Task: estimate the DFT-r2SCAN result for In4WO5 (space group P2_1/c, no. 14).
Answer: volume per atom 16.6 Å³ per atom

Task: estimate the DFT-PBEsol result for SrBiO2Br (space group P2_1/m, no. 11).
Answer: volume per atom 22.6 Å³ per atom
As measured, SrBiO2Br (Cmcm) has a volume of 20.88 Å³/atom (diffraction).

Task: estimate the r2SCAN+rVV10 result for ordered Sn0.8Ge0.2Te (space group R-3m, no. 166).
Answer: volume per atom 30.6 Å³ per atom

Task: estimate the r2SCAN+rVV10 result for ordered Sr0.5Ca0.5As (space group P-62m, no. 189).
Answer: volume per atom 28.4 Å³ per atom

Task: estimate the r2SCAN+D3(BJ) result for C10H6Tl2F4N4 (space group C2/m, no. 12) (at 1 GPa).
Answer: volume per atom 11.5 Å³ per atom

Q: What does DFT-PBEsol give for RbIrTe2 (space group R-3m, no. 166)?
A: The volume per atom is 28.5 Å³ per atom.

Task: estimate the PET-OMat-S (machine-learned potential) result for Mg3Pd2AuGa3 (space group P-62m, no. 189).
Answer: volume per atom 17.3 Å³ per atom

Task: estimate the DFT-r2SCAN result for Rh2Pt5 (space group C2/m, no. 12) (-1% strain applied along the [100] axis).
Answer: volume per atom 14.9 Å³ per atom

Task: estimate the DFT-r2SCAN result for MnPtCuGa (space group F-43m, no. 216).
Answer: volume per atom 14.0 Å³ per atom

Task: estimate the DFT-PBEsol result for ordered Si0.5Ge2.5N4 (space group Cc, no. 9).
Answer: volume per atom 12.1 Å³ per atom

Task: estimate the r2SCAN+rVV10 result for MoNOF7 (space group Cm, no. 8).
Answer: volume per atom 14.5 Å³ per atom

Q: What does DFT-PBEsol give for Ga2Al2AsSb3 (space group P3m1, no. 156) ((11-20) plane strained biaxially by -2%)?
A: The volume per atom is 26.7 Å³ per atom.

Q: What does rVV10 give for C32H26N2O4 (space group P-1, no. 2)?
A: The volume per atom is 8.6 Å³ per atom.
Experiment gives it a volume of 8.84 Å³/atom (150 K, diffraction).

Task: estimate the DFT-r2SCAN result for K6Hg3O (space group C2/m).
Answer: volume per atom 37.1 Å³ per atom

Q: What does DFT-r2SCAN give for ordered ZnTe0.75S0.25 (space group P-43m, no. 215)?
A: The volume per atom is 26.1 Å³ per atom.

Q: What does r2SCAN+rVV10 give for δ-Cd(IO3)2?
A: The volume per atom is 15.5 Å³ per atom.
In the lab, Cd(IO3)2 (P212121) shows a volume of 15.86 Å³/atom (diffraction).

Q: What does r2SCAN+rVV10 give for Tl2NdTbSe4 (space group P2/m, no. 10)?
A: The volume per atom is 29.5 Å³ per atom.

Task: estimate the r2SCAN+D3 result for AgIO3 (space group Pca2_1, no. 29).
Answer: volume per atom 15.2 Å³ per atom
As measured, it has a volume of 15.94 Å³/atom (diffraction).

Task: estimate the PET-OMat-S+D3(BJ) (machine-learned potential) result for LaAuSe2 (space group Pnnm, no. 58) ((010) plane strained biaxially by -1.5%).
Answer: volume per atom 27.2 Å³ per atom

Task: estimate the rVV10 result for Hf4Se4Te3S (space group P3m1, no. 156).
Answer: volume per atom 27.8 Å³ per atom

Q: What does DFT-HSE06 give for LuIn2Te2S2 (space group Cm, no. 8)?
A: The volume per atom is 28.4 Å³ per atom.

Task: estimate the MS-PBEl result for ZrCuGaSn (space group P-1).
Answer: volume per atom 17.7 Å³ per atom

Task: estimate the DFT-r2SCAN result for monoclinic BaBiO3 (space group C2/m) (-1.5% uniaxial strain along [001]).
Answer: volume per atom 16.5 Å³ per atom
In experiments on unstrained BaBiO3 (C2/m), the volume is 16.42 Å³/atom (diffraction).

Task: estimate the DFT-r2SCAN result for Ti3PtC2 (space group P6_3/mmc, no. 194).
Answer: volume per atom 12.1 Å³ per atom